3R-CuCNS / LDA (remark: doubtful: it includes the strain energy of another functional's geometry) / E$_{form}$: 0.14 eV atom⁻¹
FeCo$_{4}$Zn$_{2}$Sn [P4/mmm] / MACE-MPA-0 (machine-learned potential) / E$_{form}$: 0.00 eV atom⁻¹
Ta$_{3}$TiSi$_{8}$ [C222] / r²SCAN / E$_{form}$: -0.46 eV atom⁻¹
Ca$_{4}$Au$_{5}$Ge$_{3}$ [Pm] / r²SCAN+rVV10 / E$_{form}$: -0.75 eV atom⁻¹
InZrTe [I4/mmm] / r²SCAN / E$_{form}$: -0.68 eV atom⁻¹
InWO4 [P-3m1] / r²SCAN / E$_{form}$: -2.01 eV atom⁻¹
LaCu$_{0.5}$Pt$_{0.5}$Ge$_{2}$ [Cmcm], substitutionally disordered alloy / r²SCAN / E$_{form}$: -0.84 eV atom⁻¹
KLi$_{2}$TlF$_{6}$ [R3] / r²SCAN / E$_{form}$: -2.66 eV atom⁻¹
Mg$_{2}$Rh$_{2}$AgZn$_{5}$ [P4/mbm] / r²SCAN / E$_{form}$: -0.29 eV atom⁻¹
Pb$_{2}$ScBiO$_{6}$ [R$\bar{3}$] / LDA (remark: doubtful: it includes the strain energy of another functional's geometry) / E$_{form}$: -1.91 eV atom⁻¹
CaMg2Hg3O6 [C2/m] / MACE-MPA-0+D3(BJ) (machine-learned potential) / E$_{form}$: -1.78 eV atom⁻¹
Nowotny–Juza lithium zinc phosphide / HSE / E$_{form}$: -0.65 eV atom⁻¹
PtRhIn$_{4}$ [P4/mmm], 1 + 1 superlattice / MS0 (remark: doubtful: it includes the strain energy of another functional's geometry) / E$_{form}$: -0.45 eV atom⁻¹
Ge$_{2}$Sn$_{2}$S$_{3}$Te [Cm] / GGA-PBEsol / E$_{form}$: -0.30 eV atom⁻¹
TlSrLaCuO$_{5}$ [P4mm] / r²SCAN / E$_{form}$: -2.12 eV atom⁻¹
Mg$_{2}$AgZn [P4/mmm] / r²SCAN / E$_{form}$: -0.14 eV atom⁻¹
Zr3CN2 [Cm] / PET-OMAD-S (machine-learned potential) / E$_{form}$: -1.11 eV atom⁻¹
Pd$_{3}$Cu$_{2}$Ag$_{3}$ [Immm] / r²SCAN / E$_{form}$: -0.06 eV atom⁻¹
Ni2MnIn [Fm-3m] / vdW-DF-cx / E$_{form}$: -0.09 eV atom⁻¹; vs experimental value: formation enthalpy -97.99 kJ/mol (298 K, direct reaction calorimetry)
Y$_{2}$BiPuO$_{8}$ [Cmmm] / r²SCAN+U / E$_{form}$: -2.82 eV atom⁻¹
Li$_{7}$TaO$_{6}$ [R3] / r²SCAN / E$_{form}$: -2.38 eV atom⁻¹
YPt2Al [P63/mmc] / PET-MAD-S 1.6 (machine-learned potential) / E$_{form}$: -1.28 eV atom⁻¹
Sc$_{3}$PtAg$_{2}$ [P4/mmm] / r²SCAN / E$_{form}$: -0.63 eV atom⁻¹
SeCl$_{4}$ (selenium tetrachloride) [C2/c] / PET-OMat (a learned potential that was trained on PBE), at its own relaxed structure and not DFT's / E$_{form}$: -0.35 eV atom⁻¹; vs experimental value: formation enthalpy -188.3 kJ/mol (298 K)
TiSbO2 [P-3m1] / r²SCAN+U+rVV10 / E$_{form}$: -2.13 eV atom⁻¹
U$_{2}$Fe$_{3}$Al [P6$_{3}$/mmc] / r²SCAN (remark: doubtful) / E$_{form}$: -0.07 eV atom⁻¹
CuInSn [R-3m] / SOGGA11 / E$_{form}$: -0.11 eV atom⁻¹
WRh$_{7}$ [Fm$\bar{3}$m] / PET-OMat-S (machine-learned potential) / E$_{form}$: -0.10 eV atom⁻¹
La$_{2}$CoRuSi$_{2}$ [P$\bar{4}$m2] / r²SCAN / E$_{form}$: -0.74 eV atom⁻¹
Ca$_{3}$Sn$_{2}$N$_{2}$ [P2$_{1}$/m] / r²SCAN / E$_{form}$: -0.76 eV atom⁻¹
GaInAsSb [P3m1] / PET-OMat-S (machine-learned potential) / E$_{form}$: -0.17 eV atom⁻¹
NaLi$_{2}$Tl$_{3}$Cu$_{2}$In$_{2}$S$_{10}$ [C2] / r²SCAN / E$_{form}$: -0.70 eV atom⁻¹